With r2SCAN meta-GGA, we obtain for Co3 Ga2 Sn1 (space group P-6m2) a largest local moment of 1.52 Bohr magnetons, a magnetization of 0.00 T, a magnitude of the spin polarization at the Fermi level of 0.0 % and a lowest energy among non-FM spin configurations, referenced to FM of -7 meV per magnetic atom.
Calculations on In1 Mo3 Te3 (space group P63/m) with a learned potential, quasi-harmonic to first order, on a structure that the potential relaxed and DFT didn't yield an αL (directional avg., 300 K, ML potential) of 21.5 10⁻⁶/K, a Grüneisen parameter γ at 300 K (MLIP) of 1.54, a MLIP-predicted isochoric thermal pressure coefficient at 300 K of 2.46 MPa/K, a linear thermal expansion coefficient along the a axis at 300 K from a machine-learning potential of 29.2 10⁻⁶/K, a coefficient of thermal expansion in the b direction at 300 K calculated with a machine learning interatomic potential of 29.2 10⁻⁶/K and a MLIP-predicted c-axis CTE at 300 K of 6.1 10⁻⁶/K.
Calculations on La1 Ru1 Si1 (space group P4/nmm) with r2SCAN+rVV10 yield a computed energy band gap of 0.00 eV.
Calculations on N2 Ta1 Ti1 (space group P-3m1) with r2SCAN meta-GGA yield a lowest optical-branch frequency at the BZ center (negative for an imaginary mode) of 190.0 cm-1.
With DFT (PBE), we obtain for B8 Cr1 Mo1 (space group P2/m) a computed energy band gap of 0.00 eV.
Calculations on Cd2 Cu1 Lu1 Se4 (space group P3m1) (temperature: 300, bands: hse06, carriers: electrons, doping: 19) with strained cells' stresses (r2SCAN+rVV10) yield a longitudinal elastic modulus (AMSET input) of 85 GPa.
Calculations on C5 Os1 Sc4 (space group Pmmm) with r2SCAN meta-GGA yield a magnetic moment of 0.05 Bohr magnetons per atom.
Calculations on I1 Sb1 Se1 (space group P3m1) with r2SCAN meta-GGA yield a density ρ of 5.25 g cm⁻³, an E_compound − E_competing phases of 43 meV/atom and an atomisation energy per atom of 2.43 eV/atom. In the lab, I1 Sb1 Se1 (Pnma) shows a density of 5.8 g/cm³ (single crystal).
With r2SCAN+U, we obtain for CoCrVO7 (space group P1) a largest local moment of 2.94 Bohr magnetons, a magnetization of 0.00 T and a lowest energy among non-FM spin configurations, referenced to FM of -9 meV per magnetic atom.
With r2SCAN meta-GGA, we obtain for Ag2 K4 Te3 (space group Cmcm) a density ρ of 3.32 g cm⁻³, an E_compound − E_competing phases of 103 meV/atom and an atomisation energy per atom of 2.59 eV/atom.
Calculations on KIn3S4 (space group R-3m) with r2SCAN meta-GGA yield a density ρ of 4.45 g cm⁻³, an E_compound − E_competing phases of 69 meV/atom and an atomisation energy per atom of 3.35 eV/atom.
With HSE06 hybrid DFT, we obtain for BaPbHgF6 (space group Imm2) a computed energy band gap of 4.34 eV.
Calculations on the (11-20) surface of Ce2NiSi3 (space group P-6m2) (8.1 Å film) with MACE-MPA-0 (machine-learned potential) yield a surface energy σ of 1.25 J/m2.
Calculations on Cs3TlTeS (space group P21/m) with optB86b-vdW yield an average volume per atom of 40.8 Å³/atom.
Calculations on LiBiTe2 (space group P3m1) with r2SCAN+rVV10 yield a computed energy band gap of 1.56 eV.
With r2SCAN+rVV10, we obtain for Cl2 S1 Se4 (space group P1) a density ρ of 3.65 g cm⁻³, an E_compound − E_competing phases of 65 meV/atom and an atomisation energy per atom of 2.49 eV/atom.
Calculations on HfZrN2 (space group P4/mmm) with PET-OMAD-S (machine-learned potential) yield an average volume per atom of 11.6 Å³/atom.
With BLYP, we obtain for C5 Nb4 V1 (space group R-3m) (biaxial ε∥ = -1%, (11-20) plane) a computed energy band gap of 0.00 eV.
With r2SCAN+rVV10, we obtain for AgInTe2 (space group P-4m2) a bulk modulus B of 45 GPa. In experiments on AgInTe2 (I-42d), the bulk modulus is 34.01 GPa (powder).
Calculations on Cs1 I4 K1 Te1 (space group Pmmm) with r2SCAN meta-GGA yield a magnetic moment of 0.00 Bohr magnetons per atom.
Calculations on Li4P2S6 (space group P-31m) with r2SCAN+rVV10 yield a density ρ of 2.26 g cm⁻³, an E_compound − E_competing phases of -56 meV/atom and an atomisation energy per atom of 3.70 eV/atom.
With r2SCAN+rVV10, we obtain for Ag1 Se1 Tl1 (space group P4/nmm) a magnetic moment of 0.00 Bohr magnetons per atom.
With optB88-vdW, we obtain for ordered TiSi0.5Ge0.5 (space group P-6m2) (remark: doubtful) an average DOS within approximately ±0.2 eV of the Fermi level of 0.435 states/eV per atom.
Calculations on antifluorite Na2Se with DFT (PBEsol) yield a lowest optical-branch frequency at the BZ center (negative for an imaginary mode) of 158.9 cm-1, an isotropic average of the lattice thermal conductivity tensor at 300 K of 4.263 W m-1 K-1 and a mean phonon thermal conductivity κph at 300 K, excluding phonon-isotope scattering of 4.310 W m-1 K-1.